First-principles data

We ran RPA+ on r²SCAN's orbitals on Cr diffusing interstitially in HfO₂ (hafnium oxide) (polar orthorhombic, neutral, unpaired electrons: 2) (remark: If the spin changes on the way, to 4 unpaired electrons, the barrier in r2SCAN could be as low as 1.75 eV; If the spin changes on the way, to 4 unpaired electrons, the barrier in HSE06 could be as low as 1.60 eV; this method missed its lab check) and found that its Em along [0 0 1] is 2.52 eV.
We ran HSE06+SOC on conduction electrons in ordered Sr₀.₅Ca₀.₅O₂ (C2) and found that its (S²σ/τ)_max at room temperature is 14 ×10¹⁰ W/(m K² s), its (S²σ/τ)_max at T = 600 K is 32 ×10¹⁰ W/(m K² s) and its (S²σ/τ)_max at T = 900 K is 49 ×10¹⁰ W/(m K² s).
When Ba6Ru3O12Cl2 (P-3m1) is calculated with HSE06, the computed electronic band gap is 1.80 eV.
We ran r2SCAN on a (010)-oriented surface of rubidium potassium platinum oxide RbKPt₂O₄ (Amm2) (9.5 Å thick) and found that its average nearest-neighbour interatomic distance is 2.154 angstrom, its extent of the slab's atomic coordinates along the surface normal is 7.176 angstrom and its smallest interatomic separation is 1.958 angstrom.
When a (10-1)-oriented surface of lithium uranium molybdenum oxide Li₂UMo₂O₁₀ (P-1) is calculated with r2SCAN, the surface energy is 0.30 J/m².
We ran HSE06 on Li₃TaO₄ (lithium orthotantalate) (P2/c) and found that its computed electronic band gap is 6.30 eV. Measurements on Li3TaO4 (alloy, Fm-3m) find a band gap of 4.65 eV.
We ran r²SCAN+rVV10 on the cesium cerium tin sulfide Cs₃Ce₂SnS₆ (C2/m) and found that its average volume per atom is 30.6 Å³ per atom.
We ran PBEsol+DMFT on Hf2NbS3Te3 (P3m1) and found that its highest long-lived on-site d-electron moment in the paramagnetic (PM) phase is 0.359 μ_B, its maximum instantaneous local moment of a d shell is 1.765 μ_B and its quasiparticle mass renormalization is 1.175.